Simulation summary

| Crystal | Symmetry | Case | Theory | Remark | Result | measured |
|---|---|---|---|---|---|---|
| yttrium oxyorthosilicate | P21/c, monoclinic | P replacing Si | r2SCAN with HSE06 band edges | further charges may be stable | (+1/−1) defect level above the top of the valence band 5.06 eV; (+1/−1) defect level below the bottom of the conduction band 1.46 eV | - |
| ScRhNiZn | F-43m, cubic | - | PET-OMat-S (machine-learned potential) | - | mean atomic volume 15 Å³/atom | - |
| TaW4 | R-3m, rhombohedral | ε_biax = +2% in the (11-20) plane | LDA | - | mean atomic volume 16 Å³/atom | - |
| Ba4Ge3S9Cl2 | P63, hexagonal | - | revPBE | - | calculated smallest valence-to-conduction band separation at the same k-point 2.66 eV | band gap 2.91 eV (hexagonal) |
| Ca3Rh2Ga4 | C2/m, monoclinic | - | r2SCAN | - | unscreened Drude plasma energy 3.39 eV; minimum unscreened plasma energy over polarizations 1.90 eV; lowest plasmon energy ħω_pl 13.49 eV; quasi-static Q_LSPR (−ε_1/ε_2) at 633 nm 0.20; solar energy absorption of an opaque layer 42 %; daylight transmission at 10 nm thickness 34 % | - |
| Ni3Pt6InSn2Sb6 | P-62m, hexagonal | - | r2SCAN | - | formation enthalpy -0.5 eV/atom | - |
| CeScBr5 | P21/m, monoclinic | - | r2SCAN+rVV10 | - | Ce local moment 1.29 μB; Sc local moment 0.36 μB | - |
| Rb2PdF6 | Fm-3m | interstitial Rb | r2SCAN with HSE06 band edges | further charges may be stable | no-phonon line energy for hole trapping by the defect in charge state 0 2.48 eV; relaxation energy E_rel (hole capture, initial charge 0) 1.43 eV; mean phonon energy ħω for hole capture at q = 0 47 meV; Huang–Rhys factor S (lower bound, hole capture, q = 0) 30.8; classical NMP hole-capture barrier (initial charge state 0) 0.19 eV; luminescence band maximum for radiative capture of a hole by the defect with charge 0 1.04 eV | - |
| chromium sesquiselenide | R-3m, rhombohedral | - | r2SCAN+SOC | - | MAE per unit volume -0.34 MJ/m³; magnetocrystalline anisotropy energy -0.11 meV per magnetic atom; μ₀M_spin 0.69 T | - |
| MnFeB2 | Amm2, orthorhombic | ε_biax = +1.5% in the (001) plane | AM05 | - | net spin moment 0.8 μB per atom | unstrained MnFeB2 (alloy, Pnma): saturation moment per atom 0.6816 μB (magnetometry) |
| Pd3Zn7 | C2/m, monoclinic | - | r2SCAN | - | energy width ΔE of the hyperbolic window 0.00 eV; average interband ε₂ between 800 and 2500 nm 22 | - |
| Sr2OsBiO6 | R-3 | - | HSE06 | - | largest local spin magnetic moment μ_spin 2.229 μB | - |